When F vacancy in Ca7NbSi4O17F (space group Pc) is calculated with r²SCAN with HSE06 band edges, the number of unpaired electrons per defect of charge +1 is 0.00 and the number of unpaired electrons per defect of charge 0 is 1.

We ran r2SCAN meta-GGA on La2CuIrO6 (space group P21/c) and found that its atomisation energy per atom including spin-orbit effects is 5.81 eV/atom.

We ran r2SCAN meta-GGA on La2SiO4Te (space group Pbcm, #57) and found that its root-mean-square displacement of oxygen atoms along a at 298 K is 0.082 Å, its square root of the b-axis mean-square displacement of O at 298 K is 0.088 Å, its 298 K rms displacement ⟨u_c²⟩^(1/2) of oxygen atoms is 0.083 Å, its root-mean-square displacement of tellurium atoms along a at 298 K is 0.078 Å, its square root of the b-axis mean-square displacement of Te at 298 K is 0.100 Å and its 298 K rms displacement ⟨u_c²⟩^(1/2) of tellurium atoms is 0.089 Å.

We ran DD-RSH-CAM on Al on Ti's site in CaTiTeO6 (space group P312) and found that its trap level E_t − E_v (0/1−) is 2.17 eV and its trap depth E_c − E_t (0/1−) is 3.84 eV.

We ran r2SCAN meta-GGA on Eu2ZnAl7 (space group P4mm) and found that its Eu 5d projected DOS at the Fermi level (states/eV per Eu atom) is 0.25, its Eu 4f projected DOS at the Fermi level (states/eV per Eu atom) is 0.28, its Zn 3d projected DOS at the Fermi level (states/eV per Zn atom) is 0.006 and its Al 3p projected DOS at the Fermi level (states/eV per Al atom) is 0.15.

We ran HSE06 hybrid DFT on an Y_Hf-Si_Hf pair in hafnium silicate (space group I4_1/amd, #141) and found that its trap level E_t − E_v (0/1−) is 1.13 eV, its trap depth E_c − E_t (0/1−) is 6.11 eV, its trap level E_t − E_v (1−/2−) is 5.24 eV, its trap depth E_c − E_t (1−/2−) is 2.00 eV, its trap level E_t − E_v (2−/3−) is 5.85 eV and its trap depth E_c − E_t (2−/3−) is 1.39 eV.

We ran r2SCAN meta-GGA on the (001) surface of LaMg2AuGa (space group I4mm) (ending in half a plane of Au over La) and found that its electron work function is 3.48 eV.

When a (100) slab of orthoferrite YFeO3 (terminated by 2 O over Y, from the bulk band edges) is calculated with HSE06 hybrid DFT, the valence band maximum below the vacuum level is 6.88 eV.

We ran r2SCAN meta-GGA on the (001) surface of BaMgIn11 (space group C2/m) (ending in half a plane of BaIn2 over 2 In) and found that its isotropic surface stress f (tensile positive) is 0.2 N/m.

We ran r²SCAN+rVV10 on glassy Ta-Si-Hf-Al-O (cation ratio Ta:Si:Hf:Al = 54:18:17:11) (remark: a learned potential made the glass) and found that its density is 6.541 g/cc, its Young's modulus of elasticity is 91.292 GPa, its avg. CN of cations is 5.254, its average bond length d_avg is 1.921 Å and its energy of formation from the elements is -3.123 eV/atom.

We ran r2SCAN meta-GGA on Sc3CoAl3Sn2 (space group P-62m, #189) and found that its L* value is 75, its color coordinate a* is -1, its CIELAB b* is -1 and its C*_ab is 2.

When Sc2CoRu (space group Fm-3m, #225) is calculated with r2SCAN meta-GGA, the d ln M/d ln V is 2.82 and the bulk modulus −V(∂P/∂V) is 115 GPa.

We ran r2SCAN meta-GGA on Pd4Cu3Al2 (space group P-3m1) and found that its shear modulus μ is 60 GPa and its Young's modulus of elasticity is 161 GPa.

When La2Rh3PtAs4 (space group P-4m2, #115) is calculated with r2SCAN meta-GGA, the average Bader volume of La is 20.7 Å^3, the average Bader volume of Rh is 18.2 Å^3, the average Bader volume of Pt is 21.1 Å^3 and the average Bader volume of As is 17.8 Å^3.

When TiCuSn (space group P6_3mc, #186) is calculated with r2SCAN meta-GGA, the a-axis CTE at room temperature is 17.1 ppm/K, the axial thermal expansivity (1/b)(db/dT) at room temperature is 17.1 ppm/K and the lattice thermal expansion coefficient (1/c)(dc/dT) at room temperature is -9.8 ppm/K.

When Sr3Sn (space group P6_3/m, #176) is calculated with r2SCAN meta-GGA, the volume is 40.0 Å³ per atom.

We ran r²SCAN+rVV10 on KBaAg2Te4 (space group I4mm, #107) and found that its R(450 nm) is 19 %, its R(550 nm) is 13 %, its R(633 nm) is 45 % and its R(650 nm) is 52 %.

When AgLiCdO2 (space group P3m1, #156) (on the lattice of NaLiCdO2) is calculated with MS-PBEl, the average DOS within approximately ±0.2 eV of the Fermi level is 0.483 states/eV per atom.

When sodium hexafluoroaluminate (space group I4/mmm, #139) is calculated with GW (G0W0 from HSE06), the calculated bandgap is 10.26 eV.

We ran HISS on Cu2In2SnSb (space group P-4m2, #115) and found that its calculated bandgap is 0.00 eV.

When an Ir(111)/YAlO3(010) stack is calculated with r²SCAN+rVV10, the interfacial spacing d is 2.06 Å.

We ran HSE06+SOC on the junction between AlxGa1−xSb (x = 0.3125) and Al0.4375Ga0.5625As0.3125Sb0.6875, (001) orientation, at the in-plane lattice constant of GaSb and found that its conduction-band offset (Al0.4375Ga0.5625As0.3125Sb0.6875 minus Al0.3125Ga0.6875Sb) is -0.158 eV, its valence-band offset (Al0.3125Ga0.6875Sb minus Al0.4375Ga0.5625As0.3125Sb0.6875) is 0.114 eV, its calculated bandgap of Al0.3125Ga0.6875Sb is 0.984 eV and its calculated bandgap of Al0.4375Ga0.5625As0.3125Sb0.6875 is 0.940 eV.

We ran r2SCAN meta-GGA on BaSr2Si3O9 (space group P-1) and found that its electric field gradient V_zz at Ba is 18.7 ×10²¹ V/m², its EFG asymmetry (Ba) is 0.57, its magnitude of the Ba quadrupole coupling constant is 107 MHz and its highest NQR transition frequency for Ba is 56.1 MHz.

We ran r2SCAN meta-GGA on Fr2PdCl6 (space group Fm-3m, #225) and found that its Fröhlich-model mass m* of valence-band holes is 3.4 m_e and its electron Fröhlich mass is 0.98 m_e.

We ran r2SCAN meta-GGA on La(SO4)Cl (space group P21/c) (at 300 K) and found that its isochoric volumetric heat capacity is 1.88 MJ/(m³ K).

We ran r2SCAN meta-GGA on YMg5Pd (space group Cmcm, #63) and found that its D(E_F) is 0.38 per eV per atom.

We ran r2SCAN meta-GGA on t-aluminum fluoride and found that its bulk modulus K is 118 GPa. Experiment gives AlF3 (R-3c) a bulk modulus of 53.06 GPa (powder, 295 K, diamond-anvil X-ray diffraction).

We ran r2SCAN meta-GGA on A-site-ordered perovskite calcium copper ruthenate and found that its Ca 3d projected DOS at the Fermi level (states/eV per Ca atom) is 0.042, its Cu 3d projected DOS at the Fermi level (states/eV per Cu atom) is 0.072, its Ru 4d projected DOS at the Fermi level (states/eV per Ru atom) is 1.00 and its O 2p projected DOS at the Fermi level (states/eV per O atom) is 0.14.

When Ag5GeTe6 (space group C2/m, #12) is calculated with r²SCAN+rVV10, the enthalpy of formation is -0.03 eV/atom.

When Gd3ZnAlS7 (space group P6_3, #173) (at 300 K) is calculated with r2SCAN meta-GGA, the lattice contribution to the thermal conductivity is 1.5 W/m-K, the κ_lat without phonon-isotope scattering is 1.5 W/m-K, the κ_L at 100 nm grain size is 1.1 W/m-K, the lattice contribution to the thermal diffusivity is 0.84 mm²/s, the isochoric volumetric heat capacity is 1.75 MJ/(m³ K) and the heat-capacity-weighted phonon–phonon linewidth in per cent of frequency is 2.0.

We ran r2SCAN meta-GGA on ordered SrIn0.8Ga0.2 (space group P4/mmm, #123) and found that its bulk modulus K is 31 GPa.

We ran DD-RSH-CAM on V_P in ZnSiAsP (space group I2_12_12_1, #24) and found that its trap level E_t − E_v (1+/0) is 0.72 eV, its trap depth E_c − E_t (1+/0) is 1.13 eV, its trap level E_t − E_v (0/1−) is 0.92 eV and its trap depth E_c − E_t (0/1−) is 0.94 eV.